DFT results

1. Pb2HfSnO6 (Fm-3m, no. 225): r2SCAN density 9.741 g/cm3, mean nearest-neighbor separation 2.216 Å, unit-cell edge length a 8.196 Å, ⟨d⟩ from the Sn site to its 6 NNs 2.045 Å
2. VOF3 (P42nm): r2SCAN+D4 volume per atom 12.7 Å³/atom; vs experiment: VOF3 (P21/c): volume 13.02 Å³/atom (183 K, diffraction)
3. YNiAl2 (Cmcm, no. 63): r2SCAN net magnetization 0.00 μB/atom
4. Zn3STe2 (I-4m2): PET-MAD-S 1.6+D3(BJ) (machine-learned potential) frequency of the lowest Γ-point optical mode (negative values denote imaginary frequencies) 56.48 cm⁻¹
5. MnFeF6 (P-421m, no. 113): r2SCAN+U max. atomic moment 4.06 Bohr magnetons, magnetic polarization J 0.00 T, ferromagnetic stabilization energy relative to the lowest competing magnetic order -48.4 meV per magnetic atom
6. LaAuPb2 (P4/nmm): r2SCAN formation energy from the elements -0.58 eV/atom
7. Li3GdBr6 (C2, no. 5): r2SCAN+rVV10 density 4.22 g/cm3, energy relative to competing phases 16 meV per atom, crystal binding energy relative to isolated atoms 3.68 eV/atom
8. BeZn2S3 (P3m1), +3% biaxial strain in the (10-10) plane: PBEsol frequency of the lowest Γ-point optical mode (negative values denote imaginary frequencies) 69.09 cm⁻¹, average lattice thermal conductivity at 300 K 15.45 W/mK, 300 K lattice thermal conductivity (LTC) transverse to the c axis 16.30 W/mK, c-axis lattice thermal conductivity at 300 K 13.75 W/mK, isotopically pure lattice thermal conductivity κ_pure at 300 K, averaged over x, y and z 16.25 W/mK
9. cristobalite-type boron phosphate (I-4, no. 82): PBEsol theoretical E_g (direct) 7.488 eV
10. MnAs2O6 (P-31m, no. 162): revPBE frequency of the lowest Γ-point optical mode (negative values denote imaginary frequencies) 145.0 cm⁻¹
11. tetragonal PTO (P4mm, no. 99), under biaxial strain of -2% in the (001) plane: PBEsol (remark: doubtful) conduction-band effective mass 0.92 m_0
12. NaCaHg2 (Fm-3m, no. 225): r2SCAN formation energy from the elements -0.40 eV/atom
13. (001) KPdTe surface (P4/nmm, no. 129): r2SCAN+rVV10 surface energy 0.22 J/m2
14. RuMo (R-3m, no. 166): PBEsol density 11.39 g/cm3, mean nearest-neighbor separation 2.728 Å, unit-cell edge length a 2.728 Å, lattice parameter c 13.37 Å, ⟨d⟩ from the Mo site to its 12 NNs 2.729 Å
15. Mg2GeO4 (Fd-3m): PBEsol volume per atom 10.1 Å³/atom; vs experiment: volume 10.01 Å³/atom (diffraction)
16. lithium manganese(III) oxide (I41/amd, no. 141): r2SCAN max. atomic moment 3.33 Bohr magnetons, magnetic polarization J 0.00 T, unsigned degree of spin polarisation at E_F 0.0 %, ferromagnetic stabilization energy relative to the lowest competing magnetic order -39 meV per magnetic atom; vs experiment: LiMnO2 (Pmmn): ordered moment 3.69 μB (for Mn, 11 K, neutron powder diffraction)
17. smithsonite (zinc carbonate), at 2.5 GPa: PBEsol theoretical E_gap 3.70 eV
18. NaLaVO4 (I4mm, no. 107): r2SCAN+U formation energy from the elements -2.89 eV/atom
19. HgTaS2 (Pbcm): r2SCAN+rVV10 volume per atom 21.5 Å³/atom
20. A15 Nb3Sn (Pm-3n): rev-vdW-DF2 average DOS within approximately ±0.4 eV of the Fermi level 1.220 states/eV per atom
21. thortveitite (Sc2Si2O7) (C2/m): PBEsol shortest Si–X distance (X in the first shell) 1.619 Å, longest center-to-vertex distance in the Si coordination polyhedron 1.643 Å
22. Bi2Sb2STeSe4 (Pm, no. 6), two-dimensional structure, layer number N = 1: PET-OMat-S+D3(BJ) (machine-learned potential) cleavage energy 0.36 J/m2
23. Tl3NbS4 (I-43m, no. 217): r2SCAN+rVV10 density 6.22 g/cm3, energy relative to competing phases -39 meV per atom, crystal binding energy relative to isolated atoms 4.04 eV/atom
24. Rb3As7 (P-1, no. 2): r2SCAN+rVV10 theoretical E_gap 1.68 eV
25. Ba2LaReO6 (P-1, no. 2): r2SCAN density 7.29 g/cm3, energy relative to competing phases 31 meV per atom, crystal binding energy relative to isolated atoms 6.08 eV/atom, total DOS at the Fermi energy 0.21 per eV per atom
26. HgHfSe2 (P-3m1): HSE06 theoretical E_gap 0.61 eV
27. lucabindiite (KAs4O6Cl): r2SCAN+rVV10 volume per atom 17.3 Å³/atom; vs experiment: volume 17.68 Å³/atom (diffraction)
28. Rb2Nb3Tc3Te6 (P-6): r2SCAN density 6.18 g/cm3, energy relative to competing phases -49 meV per atom, crystal binding energy relative to isolated atoms 4.49 eV/atom
29. ordered HgS0.5Se0.5 (P3m1, no. 156): LDA bulk modulus B_0 61 GPa
30. Li2Mg2HgCd5 (R-3m, no. 166): r2SCAN volume per atom 20.1 Å³/atom
31. GeCrTe3 (R-3, no. 148), two-dimensional structure, layer number N = 1: r2SCAN+D3(BJ) cleavage energy 0.33 J/m2
32. α-diplatinum silicide, +3% equibiaxial strain in (001), other strain components zero: PBEsol bulk resistivity at room temperature 5.9 μΩ·cm; vs experiment: Pt2Si (I4/mmm): resistivity 35.2 μΩ cm (film, 295 K, four-point probe)